DFT results

When C4 Hf1 Nb1 Ta1 Ti1 (P-1) (-0.8% biaxial strain in the (100) plane) is calculated with HSE06, the density of states within about 0.4 eV of the Fermi level is 0.226 states/eV per atom, the energy relative to the unstrained cell is 2.961 meV/atom and the mean in-plane stress, positive in tension is -5.365 GPa. When Hg3 S7 Se1 Zn5 (P3m1) is calculated with r²SCAN, the mean electron effective mass is 0.13 m_e. We ran HSE06 on sillenite-type Bi12SiO20 and found that its bulk modulus is 57 GPa. Measurements on it find a bulk modulus of 63 GPa (powder, synchrotron X-ray diffraction under pressure). When a missing O atom in Ag3 B1 O3 (R-3c) is calculated with r²SCAN with HSE06 band edges (remark: further charges may be stable), the transition level above valence band (+2/0) is 1.07 eV and the transition level below conduction band (+2/0) is 1.14 eV. When melt-quenched amorphous HfAlOx (Hf:Al = 59:41) is calculated with r²SCAN+rVV10 (remark: a learned potential made the glass), the electronic dielectric constant is 3.88 and the static dielectric constant is 17.7. When antifluorite Li2O (+3% uniaxial strain along [111]) is calculated with rigid-ion Morse (force field), the energy relative to the unstrained cell is 3.879 meV/atom and the uniaxial stress, positive in tension is 5.032 GPa. We ran r²SCAN+U+rVV10 on Br8 Mn1 Na2 Sr1 (P2/m) and found that its nearest neighbours (Mn–Br) is 2.46 Å, its nearest neighbours (Na–Br) is 2.89 Å and its nearest neighbours (Sr–Br) is 3.03 Å. We ran AM05 on B11 TiAu (P4/nmm) (+1.5% biaxial strain in the (110) plane) and found that its density of states within about 0.2 eV of the Fermi level is 0.521 states/eV per atom, its mean Fermi velocity is 4.012 10⁵ m/s, its energy relative to the unstrained cell is 7.297 meV/atom and its mean in-plane stress, positive in tension is 4.549 GPa. When RbGdW2O8 (C2/c) (at 600 K) is calculated with r²SCAN, the lattice thermal conductivity is 1.7 W/(m K), the isotopically pure lattice thermal conductivity is 1.7 W/(m K), the lattice thermal conductivity in 100 nm grains is 1.5 W/(m K), the lattice thermal diffusivity is 0.60 mm²/s, the isochoric heat capacity is 2.79 MJ/(m³ K) and the heat capacity weighted anharmonic linewidth percent of frequency is 3.7. When Bi2 Mn1 Sr1 (I-4m2) is calculated with PBEsol, the net magnetic moment is 0.0 μB/atom. When the (101) surface of GaAlP2 (I-42d) (ending in half a plane of P over Ga, P and Al, from the bulk band edges) is calculated with HSE06, the surface ionization energy is 5.4 eV. We ran r²SCAN+rVV10 on In1 Rb1 Sc1 Te3 (P21/m) and found that its states at the Fermi level is 0.34 per eV per atom.